Computed values

C54 TiSi2 [Fddd], -1% biaxial strain in the (001) plane / DFT (r2SCAN) / volume 14 Å³ per atom [experimental value: unstrained TiSi2 (Fddd): volume = 14.14 Å³/atom (diffraction)]